Computed values

r²SCAN+U predicts that Ca2NiCoSi4O12 in C2 has a specific heat at constant volume at 298 K of 0.669 kJ/(kg K).

hybrid DFT (HSE06) gives RhNpRuO$_{6}$ in P$\bar{3}$1c a calculated smallest direct gap of 1.53 eV.

hybrid DFT (HSE06) gives Pb4Sn4S2Te5Se in P2/m (remark: doubtful: it includes the strain energy of another functional's geometry) a ΔH$_{mix}$ relative to Pb$_{2}$Sn$_{2}$SSe$_{3}$ (R$\bar{3}$m) and Pb$_{2}$Sn$_{2}$STe$_{3}$ (R$\bar{3}$m) of 6.517 meV atom⁻¹.

r²SCAN+U predicts that Rb$_{2}$USi$_{3}$O$_{9}$ in P6$_{3}$/m has a hull distance of 0.0 meV atom⁻¹ and a mass per unit volume of 4.40 g/cm3.

DFT (r2SCAN) gives ordered Mg$_{0.75}$Cd$_{0.25}$S in P$\bar{4}$m2 a softest optical mode frequency at q = 0 (negative if unstable) of 62.69 cm-1.

DFT (r2SCAN) predicts that MgIrZn$_{2}$ in Fm$\bar{3}$m has a modulus of rigidity (G) of 37 GPa and an elastic modulus (E) of 102 GPa.

DFT (PBEsol) predicts that a neutral Mn vacancy defect (Vac$_{Mn}$) (site 2 of 2) in Mn$_{2}$FeTaO$_{6}$ in R3 (40-atom supercell, referenced to the pure elements) has an E$_{form}$ of 0.81 eV.

DFT (r2SCAN) gives Zn$_{2}$As$_{2}$O$_{7}$ in C2/m a bulk-to-shear modulus ratio of 5.26, a v$_{l}$ of 5.55 km s⁻¹, a transverse wave speed c$_{T}$ of 2.16 km s⁻¹, an average sound velocity of 2.45 km s⁻¹, a Debye temp. of 320 K and a minimum lattice thermal conductivity κ$_{min}$ of 1.1 W/(m·K).

r²SCAN+SOC predicts that MgGaAlTe$_{4}$ in I$\bar{4}$ has an undoped a-axis Seebeck coefficient at 900 K of -304 uV/K and an undoped thermopower at 900 K with ∇T along c of -293 uV/K.

WC predicts that InGa$_{3}$N$_{2}$As$_{2}$ in Cmm2 has an average DOS within approximately ±0.4 eV of the Fermi level of 0.132 states/eV per atom.

r²SCAN+SOC gives ZrP$_{2}$S$_{6}$ in P4$_{2}$/m an undoped conductivity σ divided by scattering time τ at 900 K of 6.1e-05 ×10¹⁸ per Ω m s.

hybrid DFT (HSE06) gives K2CaMnV2O8 in P-3m1 a net magnetization of 0.36 μ_B/atom.

When TaNO (P21/c) is measured, the smallest direct gap is 2.67 eV (powder, optical). hybrid DFT (HSE06) gives β-TaNO in P2$_{1}$/c a calculated direct band gap of 3.380 eV.

r²SCAN+rVV10 predicts that Ba$_{4}$Se$_{2}$BrCl in P2/m has a density of states at the Fermi level of 0.43 per eV per atom.

r²SCAN+SOC predicts that electron transport in Ta$_{12}$WO$_{33}$ in C2 has a largest ratio of power factor to scattering time at 300 K of 4.1 ×10¹⁰ W/(m K² s), a largest ratio of power factor to scattering time at 600 K of 7.7 ×10¹⁰ W/(m K² s) and a largest ratio of power factor to scattering time at 900 K of 11 ×10¹⁰ W/(m K² s).

DFT (r2SCAN) gives the (100) facet of Ca$_{2}$Bi$_{2}$O$_{5}$ in P$\bar{1}$ (Bi-terminated, with O beneath, from the bulk band edges) an E$_{vac}$ − E$_{VBM}$ of 4.56 eV.

DFT (r2SCAN) gives Ba$_{3}$Mg$_{4}$Ag$_{4}$ in Immm a free-carrier plasma energy without interband screening of 3.11 eV, a minimum unscreened plasma energy over polarizations of 2.50 eV, a lowest plasmon energy of 8.22 eV, a −ε$_{1}$/ε$_{2}$ at 633 nm of 0.91, an absorptance averaged over the solar spectrum in the opaque limit of 31 % and a visible light transmittance of a 10 nm film of 39 %.

DFT (r2SCAN) predicts that Ni5GaP in P4/mmm has a Bader volume averaged over Ni sites of 11.0 Å3, a Bader volume averaged over Ga sites of 11.2 Å3 and a Bader volume averaged over P sites of 12.4 Å3.

r²SCAN+rVV10 predicts that Rb$_{2}$CdZn$_{2}$Se$_{4}$ in C2/m has an electron DOS mass m$_{de}$ of 0.21 m_0, a 300 K effective density of conduction-band states N$_{C}$ of 2.4e+18 cm⁻³, an E$_{CB2}$ − E$_{CB1}$ of 0.68 eV, an effective mass of holes of 0.87 m_0, a hole DOS effective mass of 3.2 m_0 and a valence band effective density of states N$_{v}$ at 300 K of 1.4e+20 cm⁻³.

SevenNet-l3i5 (machine-learned potential) predicts that a neutral Zr vacancy (site 2 of 2) in Zr4NbN5 in R-3m (30-atom cell, from the pure elements) has an E$_{form}$ of 2.82 eV.

DFT (r2SCAN) predicts that ordered Mg$_{0.5}$Cd$_{0.5}$S in Cm has a 46 component of the elastic stiffness tensor in Voigt notation of 6.9 GPa.

DFT (r2SCAN) gives Fr2Bi2O5 in P1 an average partial charge on francium by Bader partitioning of 0.88 e, an average partial charge on bismuth by Bader partitioning of 2.11 e and an average partial charge on oxygen by Bader partitioning of -1.19 e.

r²SCAN+rVV10 gives Rb3AsBr6 in P21/c, monoclinic a hull distance of 43 meV atom⁻¹, a cohesive energy of the solid of 2.82 eV/atom and a mass per unit volume of 3.73 g/cm3.

DD-RSH-CAM gives a P vacancy defect (Vac$_{P}$) in CuAu-type In$_{0.5}$Ga$_{0.5}$P a spectral width of the emission at T = 300 K (h⁺ capture, initial q = 0) of 0.34 eV.